First-principles data

Calculations on ferruccite (NaBF₄) [Cmcm, orthorhombic] with LDA yield a volume of 11.0 A^3/atom. In experiments on NaBF4 (Cmcm), the volume is 12.11 Å³/atom (diffraction).
Calculations on BaRh3Zn2 [P6/mmm] (-1.2% biaxial strain in the (0001) plane) with vdW-DF-C09 yield a volume of 17.5 A^3/atom.